First-principles data

nickel aluminum silicide Ni₆AlSi₂ [P6̄2m, no. 189]; DFT (PBE); density 7.12 g/cm³; cohesive energy 5.05 eV/atom; states at Fermi level 0.54 per eV per atom
F1 Fe1 O4 Te1 [C2/c, no. 15]; DFT (PBEsol) (remark: not the ground state); elastic Debye temperature 334.9 K
CH₅B₅ [P1̄, no. 2]; r2SCAN+rVV10; formation energy -0.14 eV/atom
ilmenite-type NaNbO3 [R-3]; r2SCAN meta-GGA; density 4.25 g/cm³; energy above competing phases -49 meV/atom; cohesive energy 5.95 eV/atom; vs experiment: NaNbO3 (orthorhombic, Pbcm): density = 4.55 g/cm³
wurtzite CdSe, under an applied pressure of 4 GPa; DFT (PBEsol); elastic Debye temperature 157.3 K; vs experiment: CdSe (P63mc) at ambient pressure: Debye temperature = 181 K
cesium lithium yttrium fluoride Cs₂LiYF₆ [Fm3̄m, no. 225]; r2SCAN meta-GGA; volume 17.0 Å³/atom
alpha-eucryptite (LiAlSiO4) [R3]; PBE0; volume 11.2 Å³/atom; vs experiment: volume = 11.38 Å³/atom (diffraction)
strontium manganese rhenium oxide Sr₁₀Mn₇Re₈O₄₄ [P3̄, no. 147]; r2SCAN+U; density 6.04 g/cm³; energy above competing phases 29 meV/atom; states at Fermi level 0.11 per eV per atom
sodium iridium fluoride NaIrF₆ [R3̄, no. 148]; r2SCAN meta-GGA; density 4.71 g/cm³; energy above competing phases -42 meV/atom; cohesive energy 3.76 eV/atom
Ba1 O6 Ra2 Te1 [Fm3̄m, no. 225]; r2SCAN meta-GGA; density 7.64 g/cm³; energy above competing phases -16 meV/atom; cohesive energy 4.85 eV/atom
Ba2SrMoO6 [Fm-3m]; DFT (PBE); computed least direct gap 2.17 eV
Ba2AlWO6 [Fm-3m]; r2SCAN meta-GGA; density 7.73 g/cm³; energy above competing phases 107 meV/atom; cohesive energy 6.19 eV/atom; states at Fermi level 0.20 per eV per atom
A7 Sb, -1% (0001) biaxial strain; SevenNet-0 (machine-learned potential); lowest optical phonon at the zone centre (negative if imaginary) 100.9 cm⁻¹
tantalum tungsten boride TaWB₂ [Amm2, no. 38]; DFT (PBE); density 14.72 g/cm³; energy above competing phases -13 meV/atom; cohesive energy 7.86 eV/atom; states at Fermi level 0.36 per eV per atom
GeSi grown at 400 °C with 10% Si and Ga doping of 10^20.47 cm⁻³; HSE (25% exact exchange in Si, 33% in Ge) defect energies with mass action; log10 of the holes per cm³ 20.47; log10 of the solubility per cm³ 20.08
Ti9Se2 [Pbam], (010) surface, 7.7 Å film; DFT (PBEsol); mean distance to the nearest neighbour 2.653 Å; distance between the film's outermost nuclei 6.173 Å; shortest distance between two atoms 2.605 Å
sodium aluminum oxide NaAl₁₁O₁₇ [P6₃/mmc, no. 194]; HSE06 hybrid DFT; volume 10.5 Å³/atom; vs experiment: volume = 10.53 Å³/atom (diffraction)
InVO4 [I41/amd]; DFT (PBEsol); static dielectric constant 21.3
scandium gallium aluminum nitride ScGaAlN₃ [I4mm, no. 107], [110], [001] shear strain component = +1.5%; DFT (PBEsol); lowest optical phonon at the zone centre (negative if imaginary) 136.9 cm⁻¹; mean lattice thermal conductivity at 300 K 5.189 W/(m K); lattice thermal conductivity across the c axis at 300 K 6.111 W/(m K); lattice thermal conductivity along the c axis at 300 K 3.345 W/(m K); mean lattice thermal conductivity at 300 K with a single isotope of each element 5.196 W/(m K)
LuPaRh₂ intermetallic [P2₁/m, no. 11]; r2SCAN meta-GGA; density 12.29 g/cm³; energy above competing phases -20 meV/atom; cohesive energy 6.32 eV/atom; states at Fermi level 0.66 per eV per atom
lithium barium silver sulfide LiBaAgS₂ [P4₂/mmc, no. 131]; r2SCAN meta-GGA; formation energy -1.44 eV/atom
CdHgTe2 [P-4m2]; DFT-LDA; volume 33.3 Å³/atom
lead scandium tantalum oxide Pb₂ScTaO₆ [R3, no. 146]; r2SCAN, of the electrons alone, at long wavelengths; refractive index 2.390; birefringence 0.039; vs experiment: Pb2ScTaO6 (perovskite): refractive index = 2.443 (single crystal, at 700 nm, prism critical angle)
H3 K1 O5 S1 [P2₁/c, no. 14]; r2SCAN+rVV10; computed band gap 6.18 eV
NbV₂ intermetallic [P6₃/mmc, no. 194]; r2SCAN meta-GGA; formation energy -0.06 eV/atom
TaWAl₆ intermetallic [Cmmm, no. 65]; r2SCAN meta-GGA; lowest optical phonon at the zone centre (negative if imaginary) 82.75 cm⁻¹; electron-phonon coupling constant λ 0.542; electrons' mean free path at 300 K 5.945 nm
aluminum arsenide AlAs, uniaxial strain ∥ [111]: -3%, transverse dimensions constant; GW (G0W0 from PBE); computed smallest direct gap 2.739 eV; vs experiment: unstrained AlAs (zincblende, F-43m): smallest direct gap = 3.02 eV (300 K, earlier measurement quoted from literature)
potassium tantalum technetium nitride K₂TaTcN₄ [P2₁, no. 4]; r2SCAN+rVV10; density 4.79 g/cm³; energy above competing phases 94 meV/atom; cohesive energy 5.14 eV/atom; states at Fermi level 0.07 per eV per atom
ordered GeBr₀.₅Cl₁.₅ [P3m1, no. 156]; optB86b-vdW; density 3.40 g/cm³; energy above competing phases 15 meV/atom
F1 I2 K1 O5 [Cm, no. 8]; r2SCAN meta-GGA; electronic permittivity by r2SCAN 3.23
dolomite CaMg(CO₃)₂; HSE06 hybrid DFT; electronic permittivity 2.57; lowest optical vibration at Γ 159 cm⁻¹; highest vibration at Γ, with the longitudinal shift 1627 cm⁻¹
As1 Sb1 Te3 [P3̄m1, no. 164]; optB86b-vdW; computed least direct gap 0.05 eV